In the lab, CoBr2 (P-3m1) shows an ordered moment of 2.8 μB (for Co, by neutron diffraction). According to optB86b-vdW, CdI2-type CoBr2 has a m_spin(Co) of 2.43 μ_B.
Experimentally, CoPt3 (Pm-3m) has an ordered moment of 1.64 μB (Cu3Au type, for Co, atomically ordered) and an ordered moment of 0.26 μB (for Pt, polarized neutron diffraction). According to B3LYP, CoPt3 in Pm-3m has a m_spin(Co) of 2.44 μ_B and a m_spin(Pt) of 0.41 μ_B.